{"formula": "PuPt3 (Pm-3m, 4 atoms per cell, diffraction)", "source": "measured", "unit cell volume": "69.17 Å³, or 17.29 Å³ per atom"}
{"formula": "MgFe2O4 (Fd-3m, Z = 8, diffraction)", "source": "measured", "unit cell volume": "584.3 Å³, or 10.43 Å³ per atom"}